{"compound": "BiSeI (bismuth selenide iodide)", "space_group": "P2₁/m", "experiment": "BiSeI (Pnma): density 7.16 g/cm³ (298 K, X-ray), formation enthalpy -103 kJ/mol (at 298 K, by electromotive force measurements)", "method": "r2SCAN+rVV10", "ΔE_hull [meV/atom]": 8, "cohesive energy of the solid [eV/atom]": 2.72, "crystal density [g/cc]": 6.40, "formation energy E_f calculated with spin–orbit coupling (SOC) [eV/atom]": -0.389}
{"compound": "12H-cadmium diiodide", "space_group": "P3̄m1", "system": "two-dimensional structure, 3 layers", "method": "rev-vdW-DF2", "cleaving energy [J m-2]": 0.23}
{"compound": "Na₂MnSiO₄ (sodium manganese orthosilicate)", "space_group": "Pc", "system": "at 300 K", "method": "r2SCAN+U", "heat-carrier mean free path (median) [nm]": 42, "median group velocity of heat-carrying phonons [km s⁻¹]": 3.1, "τ_median of heat-conducting phonons [ps]": 12}
{"compound": "K₂SmP₂S₇", "space_group": "C2", "method": "r2SCAN and r2SCAN+rVV10", "remark": "signs depend on the cell's orientation", "ionic contribution to the Pockels coefficient r22 [pm/V]": -0.39, "ionic contribution to the Pockels coefficient r61 [pm/V]": 0.05, "ionic contribution to the Pockels coefficient r41 [pm/V]": 0.52, "ionic contribution to the Pockels coefficient r12 [pm/V]": -0.37, "ionic contribution to the Pockels coefficient r52 [pm/V]": 0.20, "ionic contribution to the Pockels coefficient r32 [pm/V]": 0.01}
{"compound": "ZnCdS (12.5% Zn)/HgMgS (68.75% Hg), coherently strained to (110)-oriented ZnSe₀.₅₆₂₅Te₀.₄₃₇₅", "method": "HSE06 with spin–orbit coupling", "ΔE_c (Hg₀.₆₈₇₅Mg₀.₃₁₂₅S relative to Zn₀.₁₂₅Cd₀.₈₇₅S) [eV]": -0.539, "ΔE_v (Zn₀.₁₂₅Cd₀.₈₇₅S relative to Hg₀.₆₈₇₅Mg₀.₃₁₂₅S) [eV]": -0.277, "calculated bandgap of Zn₀.₁₂₅Cd₀.₈₇₅S [eV]": 2.150, "calculated bandgap of Hg₀.₆₈₇₅Mg₀.₃₁₂₅S [eV]": 1.333}
{"compound": "Bi₂Sb₂GeTe₇", "space_group": "P3̄m1", "system": "random substitutional alloy", "method": "r2SCAN+rVV10", "formation enthalpy [eV/atom]": -0.17}
{"compound": "CaIrIn₂Al₂", "space_group": "Pmma", "method": "r²SCAN", "calculated band-gap energy [eV]": 0.00}
{"compound": "NaAsS₂", "space_group": "P2₁/c", "system": "holes", "method": "r2SCAN with spin–orbit coupling", "absolute Seebeck coefficient S(T = 900 K) at doping level N = 1e+18 cm⁻³ [uV/K]": 777, "absolute Seebeck coefficient S(T = 900 K) at doping level N = 1e+19 cm⁻³ [uV/K]": 582, "absolute Seebeck coefficient S(T = 900 K) at doping level N = 1e+20 cm⁻³ [uV/K]": 385, "absolute Seebeck coefficient S(T = 900 K) at doping level N = 1e+21 cm⁻³ [uV/K]": 193}
{"compound": "cubic scandium sesquioxide", "space_group": "Ia3̄", "system": "complex formed by H at an interstitial site and H at an interstitial site (Hᵢ–Hᵢ)", "method": "r²SCAN", "complex binding energy (Hᵢ⁺¹ + Hᵢ⁺¹ → (Hᵢ–Hᵢ)⁺², energy released on pairing) [eV]": -0.20, "complex binding energy (Hᵢ⁻¹ + Hᵢ⁺¹ → (Hᵢ–Hᵢ)⁰, energy released on pairing) [eV]": 0.55, "complex binding energy (Hᵢ⁻¹ + Hᵢ⁻¹ → (Hᵢ–Hᵢ)⁻², energy released on pairing) [eV]": -0.11}
{"compound": "Tl2Sc2PaS6", "space_group": "C2/m", "method": "r2SCAN+rVV10", "hole effective density of states (Nv) at 300 K [cm^-3]": 7.6e+20, "energy separation to the next valence band of the same spin [eV]": 1.59, "energy separation between the spin-up and spin-down valence-band maxima [eV]": 1.54}
{"compound": "CsGd(CO3)2", "space_group": "P-1", "method": "r²SCAN", "hole effective mass at 7° from [011] [m₀]": 12, "hole effective mass at 23° from the normal to the bc plane [m₀]": 50}
{"compound": "K₄La₃UTe₈", "space_group": "R3̄m", "method": "r2SCAN+rVV10", "electron effective mass for density of states calculations [m₀]": 0.50, "effective density of states for electrons at T = 300 K [cm^-3]": 8.8e+18, "energy offset of the next same-spin conduction band [eV]": 0.02, "absolute energy difference between the majority- and minority-spin conduction band edges [eV]": 0.13, "effective mass (holes) [m₀]": 21, "valence-band density-of-states effective mass [m₀]": 9.2}
{"compound": "Ba₂Ac₂Mn₄O₁₁", "space_group": "Cmmm", "method": "r2SCAN+U", "calculated band-gap energy [eV]": 0.24}
{"compound": "X2-lutetium monosilicate", "system": "electron self-trapping", "method": "r²SCAN", "remark": "no self-trapped carrier was found", "polaron stabilization energy [eV]": 0.00}
{"compound": "BaAg₂Hg₂O₄", "space_group": "P4/nbm", "system": "holes", "method": "HSE06 with spin–orbit coupling", "maximum PF/τ at 300 K [×10¹⁰ W/(m K² s)]": 5.6, "maximum PF/τ at 600 K [×10¹⁰ W/(m K² s)]": 16, "maximum PF/τ at 900 K [×10¹⁰ W/(m K² s)]": 28}
{"compound": "HoBi₂O₄Cl", "space_group": "P4/mmm", "method": "r²SCAN", "remark": "4f levels left out", "calculated min. direct gap [eV]": 2.15, "calculated band gap in the presence of spin-orbit coupling [eV]": 1.74, "calculated minimum direct band gap with spin-orbit coupling [eV]": 2.00}
{"compound": "Bi₂S₂Te", "space_group": "R3m", "system": "substitutional Ti impurity at the Bi site (Ti_Bi) (next to 3 S and 3 Te), 1 in 14", "method": "vdW-DF2", "remark": "doubtful: the moment doesn't fit the electron count, so bands are partly filled on this k-mesh", "net spin magnetic moment per cell [Bohr magnetons]": 0.500, "maximum local spin moment [Bohr magnetons]": 0.360}
{"compound": "Sr₂Ag₂ZrS₅", "space_group": "C2/m", "method": "r2SCAN with spin–orbit coupling", "remark": "The undoped crystal's own electrons and holes change the coefficient by 10 μV/K or more up to 10¹⁸ per cm³ at 600 K and up to 10¹⁹ at 900 K, and the second set's often at heavier doping and lower temperature too. Those values, of which some even have their sign reversed, hang on the gap, and on giving electrons and holes the same relaxation time. r2SCAN usually makes a gap too narrow. HSE06 gives these bands a gap of 1.16 eV", "undoped Seebeck coefficient at 300 K [uV/K]": -78, "undoped Seebeck coefficient at 600 K [uV/K]": -89, "undoped Seebeck coefficient at 900 K [uV/K]": -111}
{"compound": "Sn4PSe3", "space_group": "I4/mmm", "system": "(100) surface, 11.6 Å film", "method": "LDA", "WF [eV]": 4.56}
{"compound": "CsHgBr2F", "space_group": "P21/m", "method": "r2SCAN+rVV10", "minimum mercury–fluorine bond distance d_min [Å]": 2.12, "minimum mercury–bromine bond distance d_min [Å]": 2.52, "minimum cesium–fluorine bond distance d_min [Å]": 2.86}
{"compound": "Cu₂InBi", "space_group": "P4mm", "system": "on the lattice of Ni2InBi", "method": "PBEsol", "mean NN distance [Å]": 2.550, "mean Cu-site bond distance (CN = 10) [Å]": 2.821}
{"compound": "Mg₂Pd₉Ag", "space_group": "P4/mmm", "method": "r²SCAN", "C_abs/V of a small sphere in water (400–700 nm) [μm²/μm³]": 19, "C_abs/V of a small sphere in water (700–1350 nm) [μm²/μm³]": 4.5}
{"compound": "Sr₃Ga₂O₆", "space_group": "I4/mmm", "method": "vdW-DF", "formation enthalpy [eV/atom]": -2.64}
{"compound": "CrNi₁₂Ga₃", "space_group": "P4/mmm", "method": "r²SCAN", "number of electrons in occupied 3d states per Cr atom": 5.1, "band center ε_3d − E_F of occupied Cr states [eV]": -2.61, "number of electrons in occupied 3d states per Ni atom": 8.8, "band center ε_3d − E_F of occupied Ni states [eV]": -2.06, "number of electrons in occupied 4s states per Ga atom": 1.3, "band center ε_4s − E_F of occupied Ga states [eV]": -7.52}